With PBE0, we obtain for w-boron nitride (at 3 GPa) a theoretical minimum direct band gap of 10.74 eV. Experiment gives BN (hexagonal (h-BN), P63/mmc) a smallest direct gap of 6.45 eV (film, doped, 300 K, photocurrent excitation spectroscopy).